Calculated properties

According to HSE06+SOC, CrN2 in P-6m2 has an undoped electrical conductivity over relaxation time at 300 K of 0.00018 ×10¹⁸ per Ω m s, an undoped electrical conductivity over relaxation time at 600 K of 0.049 ×10¹⁸ per Ω m s and an undoped electrical conductivity over relaxation time at 900 K of 0.42 ×10¹⁸ per Ω m s. At the r²SCAN+D3(BJ) level, C29H23OP in Cc (pressure: 2 GPa) (remark: without LO-TO splitting) shows an ω_max(Γ) of 3264 cm⁻¹. According to r²SCAN with HSE06 band edges, Vac_O in AgInW2O8 in P2/c (4g site at (0.15, 0.13, 0.62), under growth conditions most favorable to the defect) has a formation energy at the VBM for charge state +2 of -0.64 eV, a formation energy at the VBM for charge state +1 of 1.28 eV, a formation energy at the VBM for charge state 0 of 3.81 eV and a formation energy at the VBM for charge state -1 of 6.57 eV. At the Boltzmann equation in the hybrid HSE06 level, inverse perovskite Ba3GeO in Pnma (temperature: 300) shows an average lattice thermal conductivity at 300 K from the Boltzmann transport equation (HSE06) of 1.08 W/m-K, a lowest directional lattice thermal conductivity at 300 K from the Boltzmann transport equation with HSE06 of 1.03 W/m-K, a κ_ph anisotropy ratio (max/min, 300 K, HSE06-BTE) of 1.09, a phonon ⟨Γ/ω⟩ at 300 K (HSE06, BTE) of 5.72 % and a wave-like tunneling fraction of κ_L at 300 K from the Boltzmann transport equation with HSE06 of 23.59 %. Measurements on it find a thermal conductivity of 0.77 W/(m K) (polycrystal, 80.4% dense, 300 K, less the electrons' part, laser flash).